Na2TeO4 in I-42m by SCAN+rVV10 → volume 18.1 Å³/atom; vs measured: Na2TeO4 (Pbcn): volume = 13.22 Å³/atom (diffraction)
AgSb₅O₁₃ in No. 63 by r2SCAN → energy of formation -1.37 eV/atom
MgGaAlO4 in P4122 by r2SCAN → energy above hull 0.0 meV/atom, cohesive energy 5.63 eV/atom, density 4.55 g/cm³
AuPSe in No. 29 by r²SCAN + SOC → valence spin splitting 10 meV, conduction spin splitting 40 meV
CrV₃S₆ in No. 2 by HSE06 → calculated band gap 1.13 eV
BaPr2CuO5 in P4/mbm by r²SCAN+U → quadrupole coupling size (Cu) 6.34 MHz, highest NQR line (Cu) 3.66 MHz
MnFeGa₂ in No. 166 by r2SCAN → energy of formation -0.15 eV/atom
Ca₃Cu₂V₃O₁₂ in No. 142 by r²SCAN+U → electrons per atom (filled shells, Cu 3d) 9.4, band centre from the Fermi level (filled shells, Cu 3d) -3.20 eV, electrons per atom (filled shells, V 3d) 2.9, band centre from the Fermi level (filled shells, V 3d) -5.29 eV, electrons per atom (filled shells, O 2p) 5.0, band centre from the Fermi level (filled shells, O 2p) -4.46 eV
Co2Pt in I41/amd by r2SCAN → net moment 1.42 μB/atom
LiGaPo2 in I-42d, (103) surface by r²SCAN+rVV10 → surface energy 0.46 J/m2
Re₃Al(110) slab in No. 223 by PBEsol → surface energy 2.46 J/m2
α-sodium antimony disulfide by HSE06, corrected for spin-orbit coupling → energy of formation -0.73 eV/atom
HfNb₂Au in No. 99 by r2SCAN → field gradient's asymmetry (Hf) 0.00, highest NQR line (Hf) 95.4 MHz
KSb₂Se₄ in No. 2 by r²SCAN+rVV10 → volume 29.1 Å³/atom
Mg₄Pd₃Au(112̄0) slab in No. 166, 6.7 Å slab by PBEsol → surface energy 1.17 J/m2
NaRhS₂ in No. 164, under uniaxial strain of +1% in the [112̄0] direction by HSE06 → calculated band gap 2.08 eV